DFT results

Compound & Space group & System & expt. & Theory & Remark & Result \\
\hline
(11-20) trigonal CaMg5As4 surface & P-3m1 & 4.3 Å film & - & HISS & - & surface ionization potential (IP) 5.07 eV \\
CdAuSn & F-43m & - & - & DFT (PBEsol) & - & lowest optical phonon frequency at Γ (imaginary shown as negative) 112.6 cm-1; λ_e-ph 0.347; conduction-electron mean free path at 300 K 16.74 nm \\
tetragonal VW4Si3 & I4/mcm & - & - & DFT (r2SCAN) & - & elastic tensor component C11 481 GPa; elastic tensor component C12 201 GPa; elastic tensor component C13 171 GPa; elastic tensor component C33 446 GPa; elastic tensor component C44 137 GPa; elastic tensor component C66 160 GPa \\
orthorhombic CoTeO3 (cobalt(II) tellurite) & Pnma & (001) face & - & DFT (r2SCAN) & - & surface energy 0.32 J/m^2 \\
ZnS(110) (F-43m) on AlP(110) (F-43m) & - & - & - & hybrid DFT (HSE06) & this method missed its lab check & electron barrier from AlP into ZnS 0.43 eV \\
tetragonal BaYIn2 & P4/mmm & - & - & PET-OMAD-S (machine-learned potential) & - & lowest optical phonon frequency at Γ (imaginary shown as negative) 64.84 cm-1 \\
Na2InYI6 & R3 & - & - & DFT (PBEsol) & - & cell volume per atom 39.7 Å^3/atom \\
hexagonal Cr4AlSiC2 & P-6m2 & - & - & DFT (r2SCAN) & - & shortest Cr–C bond length 1.97 Å; shortest Cr–Si bond length 2.50 Å; shortest Cr–Al bond length 2.67 Å \\
(100) monoclinic HgGeSe surface & C2/m & Hg termination above Hg & - & r2SCAN+rVV10 & - & vacuum work function 4.28 eV \\
tetragonal ordered LaNi2Sb0.5As1.5 & P-4m2 & - & - & hybrid DFT (HSE06) & - & computed band gap including spin-orbit coupling 0.00 eV \\
Ba2TiSe2S2 & I4/mmm & holes & - & HSE06+SOC & - & peak relaxation-time-normalized power factor at 300 K 10 ×10¹⁰ W/(m K² s); peak relaxation-time-normalized power factor at 600 K 30 ×10¹⁰ W/(m K² s); peak relaxation-time-normalized power factor at 900 K 46 ×10¹⁰ W/(m K² s) \\
(100) tetragonal V2Ru3Zn surface & P4/mmm & half a layer of Ru termination above V2Zn & - & DFT (r2SCAN) & - & surface energy 2.86 J/m^2 \\
rhombohedral Tl3AsS3 & R3m & - & - & hybrid DFT (HSE06) & - & computed smallest direct gap 1.50 eV; computed band gap including spin-orbit coupling 1.44 eV; computed direct gap E_g,dir with spin-orbit coupling included 1.44 eV \\
orthorhombic LiMnO2 (lithium manganese dioxide) & Fddd & neutral vacancy on the O sublattice, 32-atom cell, from the pure elements & - & r2SCAN+rVV10 & - & formation enthalpy 4.45 eV \\
Sr2ZnTeO6 & C2/m & - & band gap = 4.14 eV (powder, 298 K, diffuse reflectance) & hybrid DFT (HSE06) & - & computed VBM–CBM gap 3.46 eV \\
Ta1.25Nb0.75O5 & C2/c & random alloy & - & DFT (r2SCAN) & - & ΔH_f -3.01 eV atom⁻¹ \\
(110) tetragonal YZr4N4 surface & I4/m & Y termination above ZrN and, on the other side, ZrN termination above N & - & DFT (r2SCAN) & - & average surface energy of the two slab faces 1.82 J/m^2; average isotropic surface stress (positive = tensile) 2.2 N/m \\
tetragonal ordered Mg0.5Zn0.5Au7 & P4/mmm & - & - & DFT (r2SCAN) & - & interband imaginary permittivity ε″ at 3 eV 9.1; interband imaginary permittivity ε″ at 5 eV 4.4 \\
ScVSi & Pnma & - & - & DFT (r2SCAN) & - & net magnetization 0.00 Bohr magnetons per atom \\
cubic SrFeAl3 & Pm-3m & - & - & DFT (r2SCAN) & - & density of states at the Fermi energy 0.20 per eV per atom \\
trigonal HgSnS & P3m1 & electron transport & - & r2SCAN+SOC & The undoped crystal's own electrons and holes change the coefficient by 10 μV/K or more up to 10¹⁹ per cm³ at 600 K and up to 10¹⁹ at 900 K, and the second set's often at heavier doping and lower temperature too. Those values hang on the gap, and on giving electrons and holes the same relaxation time. r2SCAN usually makes a gap too narrow. HSE06 gives these bands a gap of 0.62 eV & peak τ-scaled power factor σS²/τ at 600 K under the constraint abs(S) ≥ 100 μV K⁻¹ 37 ×10¹⁰ W/(m K² s) \\
monoclinic CaSc2Te4 & P2/m & hole carriers & - & r2SCAN+SOC & The undoped crystal's own electrons and holes change the coefficient by 10 μV/K or more up to 10¹⁸ per cm³ at 300 K, up to 10¹⁹ at 600 K and up to 10²⁰ at 900 K, and the second set's often at heavier doping and lower temperature too. Those values hang on the gap, and on giving electrons and holes the same relaxation time. r2SCAN usually makes a gap too narrow. HSE06 gives these bands a gap of 0.54 eV & peak relaxation-time-normalized power factor at 300 K 3.3 ×10¹⁰ W/(m K² s); peak relaxation-time-normalized power factor at 600 K 11 ×10¹⁰ W/(m K² s); peak relaxation-time-normalized power factor at 900 K 19 ×10¹⁰ W/(m K² s) \\
orthorhombic ordered Cs0.5Li0.5LaSe2 & Cmcm & - & - & r2SCAN+rVV10 & - & electron DOS mass m_de 0.84 m₀; conduction band effective density of states N_c at 300 K 1.9e+19 cm⁻³; energy distance from the lowest conduction band to the next 0.00 eV; m_h 1.5 m₀; m*_DOS,h 2.7 m₀; valence band effective density of states N_v at 300 K 1.1e+20 cm⁻³ \\
tetragonal TlCl2 & I41/a & - & - & r2SCAN+rVV10 & - & net magnetization 0.00 Bohr magnetons per atom \\